Calculated properties

Formula, Symmetry, System, Method, Remark, Result, experiment
FeSi-type RuSi, -, -, DFT-LDA, -, lowest optical phonon at the zone centre (negative if imaginary) 162.5 cm⁻¹, -
NaMgSb, Pnma, -, HSE06 hybrid DFT, -, calculated band gap 1.74 eV, -
TlNbO3, Fd-3m, -, r2SCAN meta-GGA, -, volume 15.2 Å³/atom, -
YFeGe2, Cmcm, "double counting: fixed, kelvin: 600", PBEsol+DMFT at 600 K with a fixed double counting, -, "magnetic ions' share of the states at the poorer edge of the gap by DMFT, taken as 0 if there is no gap or a wide band sets it 0.0 %", -
GeSiO4, P21, -, DFT (PBEsol), -, hole mass (harmonic mean over directions) 2.657 m_e, -
MgRuIrSb, P4/nmm, -, r2SCAN meta-GGA, -, density 11.75 g/cm³; cohesive energy 4.67 eV/atom; states at Fermi level 0.38 per eV per atom, -
Hg6In4Ga, P4/mmm, -, r2SCAN meta-GGA, -, net magnetic moment 0.00 μB/atom, -
trirutile CoSb2O6, -, -, DFT (PBE), -, volume 11.7 Å³/atom, volume 11.14 Å³/atom (diffraction)
HgIn3, Pm-3m, -, r2SCAN meta-GGA, -, density 8.84 g/cm³; cohesive energy 1.90 eV/atom; states at Fermi level 0.41 per eV per atom, -
B2 CoAl, Pm-3m, -, WC, -, volume 11.3 Å³/atom, -
Li2PtSn, F-43m, -, r2SCAN meta-GGA, -, formation energy -0.69 eV/atom, -
zinc-blende BP, F-43m, -, HSE06 hybrid DFT, -, calculated smallest direct gap 4.393 eV, "BP (F-43m): smallest direct gap 4.25 eV (film, photo- and electroreflectance)"
MgCl2, Cmce, -, vdW-DF-cx, -, net magnetic moment 0.00 μB/atom, -
Sm3CuGeS7, P63, -, r2SCAN meta-GGA, without LO-TO splitting, highest zone-center phonon frequency 429 cm-1, -
Al(OH)F2, C2/c, -, r2SCAN meta-GGA, -, density 3.19 g/cm³; energy above competing phases 2 meV/atom; cohesive energy 5.05 eV/atom, -
Cs2CaTe2, Cmc21, -, DFT (PBE), -, calculated band gap 2.15 eV, -